LaY2Ge4 (Immm)
functional: r2SCAN meta-GGA
L*: 71
CIE a*: 6
CIE 1976 b* coordinate: -6
C*: 8

Tl3Sc2SbS6 (C2/m)
functional: r2SCAN meta-GGA
Pugh's ratio B/G: 1.79
compressional wave velocity: 3.99 km s⁻¹
speed of sound (transverse waves): 2.26 km s⁻¹
Debye-averaged speed of sound: 2.51 km s⁻¹
Debye temperature (ΘD): 259 K
minimal lattice thermal conductivity (k_min): 0.57 W/mK

Sr5Mo2N7 (P-1), substitutional phosphorus on the nitrogen site, 2i site at (0.03, 0.55, 0.82), under the growth conditions most favorable for the defect
functional: r2SCAN with HSE06 band edges
defect formation energy with EF halfway between the VBM and CBM: 0.64 eV

orthorhombic silver niobate (Pbcm), geometry optimized with r2SCAN
functional: G₀W₀@HSE06
calculated band gap Eg: 3.61 eV
experiment: optical gap 2.8 eV (roughly, at an unstated temperature, by optical absorption, on a polycrystal)